DFT results

r2SCAN+U predicts that SrFeF5 in C2/c has an entropy of lattice vibrations at 50 K of 20.3 J/(mol K), an entropy of lattice vibrations at 100 K of 61.6 J/(mol K), an entropy of lattice vibrations at 200 K of 135.8 J/(mol K), an entropy of lattice vibrations at 298 K of 191.8 J/(mol K), an entropy of lattice vibrations at 600 K of 304.5 J/(mol K) and an entropy of lattice vibrations at 1000 K of 391.3 J/(mol K). DFT (r2SCAN) predicts that CaMg2WN4 in Pmn21, No. 31 has an entropy of lattice vibrations at 50 K of 8.0 J/(mol K), an entropy of lattice vibrations at 100 K of 31.2 J/(mol K), an entropy of lattice vibrations at 200 K of 88.0 J/(mol K), an entropy of lattice vibrations at 298 K of 139.2 J/(mol K), an entropy of lattice vibrations at 600 K of 255.2 J/(mol K) and an entropy of lattice vibrations at 1000 K of 351.2 J/(mol K). r2SCAN+U+rVV10 predicts that KMgTiCl6 in C2/c has an entropy of lattice vibrations at 50 K of 44.1 J/(mol K), an entropy of lattice vibrations at 100 K of 115.2 J/(mol K), an entropy of lattice vibrations at 200 K of 231.3 J/(mol K), an entropy of lattice vibrations at 298 K of 312.3 J/(mol K), an entropy of lattice vibrations at 600 K of 462.6 J/(mol K) and an entropy of lattice vibrations at 1000 K of 576.0 J/(mol K). r2SCAN+U gives Y3Ga3Cr2O12 in Ia-3d, No. 230 an entropy of lattice vibrations at 50 K of 12 J/(mol K), an entropy of lattice vibrations at 100 K of 68 J/(mol K), an entropy of lattice vibrations at 200 K of 212 J/(mol K), an entropy of lattice vibrations at 298 K of 344 J/(mol K), an entropy of lattice vibrations at 600 K of 642 J/(mol K) and an entropy of lattice vibrations at 1000 K of 884 J/(mol K). DFT (r2SCAN) gives stannite Cu2ZnSiS4 in I-42m an entropy of lattice vibrations at 50 K of 23.2 J/(mol K), an entropy of lattice vibrations at 100 K of 70.4 J/(mol K), an entropy of lattice vibrations at 200 K of 157.6 J/(mol K), an entropy of lattice vibrations at 298 K of 223.2 J/(mol K), an entropy of lattice vibrations at 600 K of 352.8 J/(mol K) and an entropy of lattice vibrations at 1000 K of 452.8 J/(mol K). DFT (r2SCAN) predicts that Si2ON2 in Cmc21 has an entropy of lattice vibrations at 50 K of 1.0 J/(mol K), an entropy of lattice vibrations at 100 K of 7.5 J/(mol K), an entropy of lattice vibrations at 200 K of 28.0 J/(mol K), an entropy of lattice vibrations at 298 K of 50.5 J/(mol K), an entropy of lattice vibrations at 600 K of 111.0 J/(mol K) and an entropy of lattice vibrations at 1000 K of 166.5 J/(mol K). In the lab, it shows a standard entropy of 44.26 J/(mol K) (sinoite, 298.15 K). r2SCAN+rVV10 gives TiAt2 in P-3m1, No. 164 an entropy of lattice vibrations at 50 K of 35.1 J/(mol K), an entropy of lattice vibrations at 100 K of 72.0 J/(mol K), an entropy of lattice vibrations at 200 K of 118.5 J/(mol K), an entropy of lattice vibrations at 298 K of 147.3 J/(mol K), an entropy of lattice vibrations at 600 K of 199.2 J/(mol K) and an entropy of lattice vibrations at 1000 K of 237.3 J/(mol K). DFT (r2SCAN) predicts that Ta in Im-3m, No. 229 has an entropy of lattice vibrations at 50 K of 5.5 J/(mol K), an entropy of lattice vibrations at 100 K of 16.5 J/(mol K), an entropy of lattice vibrations at 200 K of 31.8 J/(mol K), an entropy of lattice vibrations at 298 K of 41.4 J/(mol K), an entropy of lattice vibrations at 600 K of 58.5 J/(mol K) and an entropy of lattice vibrations at 1000 K of 71.2 J/(mol K). Experimentally, it has a standard entropy of 9.9 cal/(mol K) (bcc). DFT (r2SCAN) predicts that AgCuAl2Se4 in I-42m, No. 121 has an entropy of lattice vibrations at 50 K of 44.0 J/(mol K), an entropy of lattice vibrations at 100 K of 109.6 J/(mol K), an entropy of lattice vibrations at 200 K of 212.8 J/(mol K), an entropy of lattice vibrations at 298 K of 283.2 J/(mol K), an entropy of lattice vibrations at 600 K of 417.6 J/(mol K) and an entropy of lattice vibrations at 1000 K of 517.6 J/(mol K). r2SCAN+rVV10 predicts that PtGeSe4 in C2/m, No. 12 has an entropy of lattice vibrations at 50 K of 19.8 J/(mol K), an entropy of lattice vibrations at 100 K of 66.6 J/(mol K), an entropy of lattice vibrations at 200 K of 147.0 J/(mol K), an entropy of lattice vibrations at 298 K of 202.2 J/(mol K), an entropy of lattice vibrations at 600 K of 303.6 J/(mol K) and an entropy of lattice vibrations at 1000 K of 379.2 J/(mol K). DFT (r2SCAN) predicts that NaSrP3O9 in P-1, No. 2 has an entropy of lattice vibrations at 50 K of 18 J/(mol K), an entropy of lattice vibrations at 100 K of 67 J/(mol K), an entropy of lattice vibrations at 200 K of 165 J/(mol K), an entropy of lattice vibrations at 298 K of 248 J/(mol K), an entropy of lattice vibrations at 600 K of 433 J/(mol K) and an entropy of lattice vibrations at 1000 K of 594 J/(mol K). DFT (r2SCAN) predicts that ZnP in P-1, No. 2 has an entropy of lattice vibrations at 50 K of 7.8 J/(mol K), an entropy of lattice vibrations at 100 K of 21.8 J/(mol K), an entropy of lattice vibrations at 200 K of 45.2 J/(mol K), an entropy of lattice vibrations at 298 K of 62.2 J/(mol K), an entropy of lattice vibrations at 600 K of 95.0 J/(mol K) and an entropy of lattice vibrations at 1000 K of 120.2 J/(mol K). DFT (r2SCAN) gives Ag2Zn3F8 in C2/m, No. 12 an entropy of lattice vibrations at 50 K of 56 J/(mol K), an entropy of lattice vibrations at 100 K of 140 J/(mol K), an entropy of lattice vibrations at 200 K of 289 J/(mol K), an entropy of lattice vibrations at 298 K of 398 J/(mol K), an entropy of lattice vibrations at 600 K of 611 J/(mol K) and an entropy of lattice vibrations at 1000 K of 774 J/(mol K). DFT (r2SCAN) gives NaGaO2 in Pna21, No. 33 an entropy of lattice vibrations at 50 K of 5.2 J/(mol K), an entropy of lattice vibrations at 100 K of 20.8 J/(mol K), an entropy of lattice vibrations at 200 K of 54.8 J/(mol K), an entropy of lattice vibrations at 298 K of 83.2 J/(mol K), an entropy of lattice vibrations at 600 K of 144.0 J/(mol K) and an entropy of lattice vibrations at 1000 K of 192.4 J/(mol K). DFT (r2SCAN) gives Nd3SbO7 in Cmcm, No. 63 an entropy of lattice vibrations at 50 K of 21 J/(mol K), an entropy of lattice vibrations at 100 K of 68 J/(mol K), an entropy of lattice vibrations at 200 K of 164 J/(mol K), an entropy of lattice vibrations at 298 K of 244 J/(mol K), an entropy of lattice vibrations at 600 K of 412 J/(mol K) and an entropy of lattice vibrations at 1000 K of 548 J/(mol K). r2SCAN+U predicts that Sr2MnO4 in I4/mmm, No. 139 has an entropy of lattice vibrations at 50 K of 7.0 J/(mol K), an entropy of lattice vibrations at 100 K of 32.9 J/(mol K), an entropy of lattice vibrations at 200 K of 93.8 J/(mol K), an entropy of lattice vibrations at 298 K of 145.6 J/(mol K), an entropy of lattice vibrations at 600 K of 254.1 J/(mol K) and an entropy of lattice vibrations at 1000 K of 340.2 J/(mol K). r2SCAN+U+rVV10 gives VBr3 in P-1, No. 2 an entropy of lattice vibrations at 50 K of 24.0 J/(mol K), an entropy of lattice vibrations at 100 K of 61.6 J/(mol K), an entropy of lattice vibrations at 200 K of 117.6 J/(mol K), an entropy of lattice vibrations at 298 K of 154.4 J/(mol K), an entropy of lattice vibrations at 600 K of 222.4 J/(mol K) and an entropy of lattice vibrations at 1000 K of 272.8 J/(mol K). Experiment gives VBr3 (R-3) a standard entropy of 142.3 J/(mol K) (298.15 K). DFT (r2SCAN) predicts that HfB2O5 in P21/c, No. 14 has an entropy of lattice vibrations at 50 K of 3.2 J/(mol K), an entropy of lattice vibrations at 100 K of 16.0 J/(mol K), an entropy of lattice vibrations at 200 K of 50.4 J/(mol K), an entropy of lattice vibrations at 298 K of 86.4 J/(mol K), an entropy of lattice vibrations at 600 K of 183.2 J/(mol K) and an entropy of lattice vibrations at 1000 K of 273.6 J/(mol K). r2SCAN+U gives AgMnV2O7 in C2 an entropy of lattice vibrations at 50 K of 32 J/(mol K), an entropy of lattice vibrations at 100 K of 80 J/(mol K), an entropy of lattice vibrations at 200 K of 173 J/(mol K), an entropy of lattice vibrations at 298 K of 248 J/(mol K), an entropy of lattice vibrations at 600 K of 410 J/(mol K) and an entropy of lattice vibrations at 1000 K of 542 J/(mol K). r2SCAN+U+rVV10 gives vivianite-type Ni3(PO4)2·8H2O an entropy of lattice vibrations at 50 K of 18 J/(mol K), an entropy of lattice vibrations at 100 K of 85 J/(mol K), an entropy of lattice vibrations at 200 K of 255 J/(mol K), an entropy of lattice vibrations at 298 K of 414 J/(mol K), an entropy of lattice vibrations at 600 K of 803 J/(mol K) and an entropy of lattice vibrations at 1000 K of 1162 J/(mol K). DFT (r2SCAN) gives β-MgSO4 an entropy of lattice vibrations at 50 K of 4.2 J/(mol K), an entropy of lattice vibrations at 100 K of 20.4 J/(mol K), an entropy of lattice vibrations at 200 K of 57.6 J/(mol K), an entropy of lattice vibrations at 298 K of 91.2 J/(mol K), an entropy of lattice vibrations at 600 K of 169.8 J/(mol K) and an entropy of lattice vibrations at 1000 K of 238.2 J/(mol K). In the lab, MgSO4 (Pnma) shows a standard entropy of 91.62 J/(mol K) (298.15 K, critical compilation of calorimetric data). DFT (r2SCAN) gives CaMg2SbN in P4/mmm, No. 123 an entropy of lattice vibrations at 50 K of 11.5 J/(mol K), an entropy of lattice vibrations at 100 K of 40.0 J/(mol K), an entropy of lattice vibrations at 200 K of 95.0 J/(mol K), an entropy of lattice vibrations at 298 K of 136.5 J/(mol K), an entropy of lattice vibrations at 600 K of 218.0 J/(mol K) and an entropy of lattice vibrations at 1000 K of 280.5 J/(mol K). DFT (r2SCAN) gives BaPt2S3 in P41212 an entropy of lattice vibrations at 50 K of 33.6 J/(mol K), an entropy of lattice vibrations at 100 K of 81.0 J/(mol K), an entropy of lattice vibrations at 200 K of 153.0 J/(mol K), an entropy of lattice vibrations at 298 K of 204.6 J/(mol K), an entropy of lattice vibrations at 600 K of 303.6 J/(mol K) and an entropy of lattice vibrations at 1000 K of 378.6 J/(mol K). DFT (r2SCAN) predicts that In2TeO6 in P321 has an entropy of lattice vibrations at 50 K of 9.9 J/(mol K), an entropy of lattice vibrations at 100 K of 40.5 J/(mol K), an entropy of lattice vibrations at 200 K of 108.0 J/(mol K), an entropy of lattice vibrations at 298 K of 167.4 J/(mol K), an entropy of lattice vibrations at 600 K of 300.6 J/(mol K) and an entropy of lattice vibrations at 1000 K of 408.6 J/(mol K).